C4H7N3O2S in P2/c was studied in r2SCAN+rVV10, where its volume equals 9.2 Å^3/atom. Measurements on it find a volume of 9.54 Å³/atom (200 K, diffraction).
Within r2SCAN meta-GGA, PbCl2-type SrF2 is found to have a volume of 14.7 Å^3/atom. In experiments on SrF2 (Fm-3m), the volume is 16.26 Å³/atom (diffraction).
Sr15Pd5O24 in R32, rhombohedral was studied in r2SCAN meta-GGA, where its volume equals 14.6 Å^3/atom.
RbIn4 in I4/mmm was studied in BEEF-vdW, where its volume equals 34.9 Å^3/atom.
Within SevenNet-l3i5 (machine-learned potential), arsenopyrite-type FeAsSe is found to have a volume of 16.0 Å^3/atom.
Within r2SCAN+D3(BJ)-ATM, CaCu2SiSe4 in I-42m, tetragonal is found to have a volume of 22.7 Å^3/atom.
Within r2SCAN meta-GGA, TaB6 in P-3m1 is found to have a volume of 8.7 Å^3/atom.
Cu2SiSe3 in Cc, monoclinic was studied in r2SCANh, where its volume equals 20.7 Å^3/atom.
Within r2SCAN meta-GGA, NaBa4Re3O12 in Im-3m is found to have a volume of 13.5 Å^3/atom.
Within r2SCAN meta-GGA, Y6PtCu2 in Immm, orthorhombic is found to have a volume of 24.8 Å^3/atom.
Within r2SCAN meta-GGA, ThNi5 in P6/mmm is found to have a volume of 13.7 Å^3/atom. Measurements on it find a volume of 14.02 Å³/atom (diffraction).
Within MACE-MPA-0 (machine-learned potential), Nb2CuAl3 in R-3m is found to have a volume of 15.3 Å^3/atom.